BaZn2Si2 [I4/mmm] by GGA-PBEsol → energy of formation -0.36 eV per atom
Rb2Sn2O3 [R-3m] by vdW-DF-cx → density 4.72 g/cm³, energy above competing phases -51 meV/atom
Re2BeAl [P4mm] by r²SCAN → density 13.04 g/cm³, energy above competing phases 87 meV/atom, cohesive energy 5.89 eV/atom, states at Fermi level 0.33 per eV per atom
CsBaBi [P63/mmc] by r2SCAN+rVV10 → energy of formation -0.94 eV per atom
ScPd2 [I4/mmm] by r²SCAN → volume 16.7 Å³ per atom
SnGe3SeTe3 [P1], neutral tin antisite on the germanium site (site 1 of 3), (001) biaxial strain ε = -1% (indexed on the ordered crystal's axes), 32 atoms per cell, elemental reference states by PET-MAD-S 1.6 (machine-learned potential) → defect formation energy -0.37 eV
KFe4Bi12 [Im-3], double counting: fixed, kelvin: 600 by PBEsol+DMFT at 600 K with a fixed double counting, paramagnetic → paramagnet's gap by DMFT 0.0 eV, mass enhancement by DMFT 2.6, electronic heat capacity coefficient γ by DMFT, per formula unit 260.5 mJ/(mol K²), lasting local moment by DMFT 1.6 μB, instantaneous local moment by DMFT 2.21 μB
Li2InSn [Fm-3m] by r²SCAN → density 5.25 g/cm³, energy above competing phases 25 meV/atom, cohesive energy 2.54 eV/atom, states at Fermi level 0.23 per eV per atom
ceria (cerium dioxide) [Fm-3m] by GGA-PBEsol → lowest optical phonon at the zone centre (negative if imaginary) 279.8 cm⁻¹
4H-SiC with aluminum and tin doping concentrations of 10^20.1 and 10^19.6 cm^-3, respectively, grown at 2200 °C and anion share 1 by r2SCAN → log10 of the holes per cm³ 19.57, acceptor level 0.160 eV, supersaturation 0.950 eV
half-Heusler YNiSb by PET-OMAD-S (machine-learned potential) → volume 20.6 Å³ per atom [experimental value: volume 20.96 Å³/atom (diffraction)]
Sc6BeSbP [P-6] by r²SCAN → net moment 0.67 μB per atom
SrMgSi [Pnma] by r²SCAN → energy of formation -0.47 eV per atom
HgPaO2(PO4) [P4/nmm], without spin polarization by r²SCAN → volume 21.4 Å³ per atom
CdSe [Fm-3m] by vdW-DF-C09 → energy of formation -0.52 eV per atom [experimental value: CdSe (hexagonal, P63mc): formation enthalpy -136 kJ/mol, or -0.705 eV/atom]
Cu2Cl3 [Imm2] by r²SCAN (remark: metallic, and in good metals electrons carry most of the heat) → Debye mean of the sound speeds 1.53 km/s, highest sound speed in any direction 3.37 km/s, lowest sound speed in any direction 0.89 km/s, acoustic impedance of a polycrystal 9.3 MRayl, least lattice thermal conductivity at 300 K by Cahill's model 0.38 W/(m K)
CsCl-type cobalt aluminide by r²SCAN (remark: doubtful) → mean Fermi velocity 2.960 10⁵ m/s
CuAu-ordered Ga0.5In0.5Sb by PET-OMAD-S (machine-learned potential) → shear modulus (Hill average) 22.72 GPa, Young's modulus (Hill average) 57.87 GPa, elastic constant C11 78.05 GPa, elastic constant C12 15.51 GPa, elastic constant C13 33.04 GPa, elastic constant C33 64.51 GPa
Eu2H3S3Cl [Pm] by r²SCAN → net moment 1.56 μB per atom
HfTa (110) surface [Pm-3m] by GGA-PBE → surface energy 1.77 J/m²
KCaBi2O6 [Pmc21], neutral oxygen vacancy by GGA-PBEsol → change of the net moment by a vacancy 0.00 μB
rhombohedral boron nitride by HSE06 → calculated least direct gap 6.08 eV [experimental value: BN (hexagonal (layered), P63/mmc): smallest direct gap 6.42 eV (film, 300 K, photocurrent excitation spectroscopy)]
ThTeClF [P21/m] by r2SCAN+D4 → energy of formation -2.67 eV per atom
Rb2TiO3 (rubidium metatitanate) [I4mm] by r²SCAN → net moment 0.00 μB per atom
ordered K1.6Na0.4S [I4/m] by r²SCAN → volume 31.6 Å³ per atom
gamma-TiAl [P4/mmm], at 15 GPa by MACE-MPA-0 (machine-learned potential) → lowest optical phonon at the zone centre (negative if imaginary) 275.4 cm⁻¹
LuAuSi [P-6m2] by r²SCAN → density 11.39 g/cm³, energy above competing phases 19 meV/atom, cohesive energy 4.94 eV/atom, states at Fermi level 0.51 per eV per atom
Sc4AlSn [P-6m2] by GGA-PBE → largest atomic moment 0.25 μB, magnetisation 0.12 T, size of the spin polarisation at Fermi level 17 %, lead of parallel spins over the best other order 2.3 meV per magnetic atom
NaBaNiGa [Cmcm] by GGA-PBEsol → net moment 0.00 μB per atom
CsCl-type RuSi [Pm-3m], +1.5% uniaxial strain along [110] by GGA-PBEsol → lowest optical phonon at the zone centre (negative if imaginary) 202.4 cm⁻¹
Ni4CdBi [F-43m] by r²SCAN → density 10.80 g/cm³, energy above competing phases 193 meV/atom, cohesive energy 3.47 eV/atom, states at Fermi level 0.84 per eV per atom
Li4TaNb3O12 [R3] by SevenNet-l3i5+D3(BJ) (machine-learned potential) → bulk modulus 112 GPa